La4Ga6O15 (Ima2)
functional: r2SCAN
static permittivity: 21

MgBeSi2As4 (I-4, No. 82)
functional: PBEsol
remark: doubtful
static permittivity: 13

MgAl3SiP5 (P2_1, No. 4)
functional: r2SCAN
static permittivity: 10

GeAs2 (Pbam, No. 55)
functional: r2SCAN and r2SCAN+rVV10
static permittivity: 13

ordered LaCsSe0.75S0.25Te (R3m, No. 160)
functional: PBEsol
static permittivity: 13

Mg2CdSe3 (Cc, No. 9)
functional: r2SCAN and r2SCAN+rVV10
static permittivity: 8

2H delafossite CuAlO2
functional: r2SCAN0
static permittivity: 8
experimental value: CuAlO2 (R-3m): static permittivity = 5.5 (single crystal, along c, polarized infrared reflectance)